DFT results

rock-salt BaO (Fm-3m) by GGA-PBEsol -> theoretical energy gap 1.88 eV; vs experimental value: band gap = 4.2 eV (single crystal)
Na₄TeO₅ (I4) by HSE06 -> theoretical energy gap 3.56 eV
BaHf₂O₅ (I4/mcm) by HSE06 -> theoretical energy gap 4.06 eV
lime (calcium oxide) by HSE06 -> theoretical energy gap 5.32 eV; vs experimental value: band gap = 6.9 eV (rocksalt)
ordered Ga₀.₅Al₀.₅N (R3m) by HSE06@PBE -> theoretical energy gap 4.01 eV
zinc blende ZnS, uniaxial strain ε = -0.75% along [111] by HSE06@PBE -> theoretical energy gap 3.40 eV; vs experimental value: unstrained ZnS (β, F-43m): band gap = 3.6 eV (0 K)
hexagonal cadmium telluride by HSE06@PBE -> theoretical energy gap 1.50 eV; vs experimental value: CdTe (P63mc): band gap = 1.47 eV (film, UV-Vis absorption)
K₄HgP₂ (R3̄m) by G0W0 with spin-orbit coupling -> theoretical energy gap 2.13 eV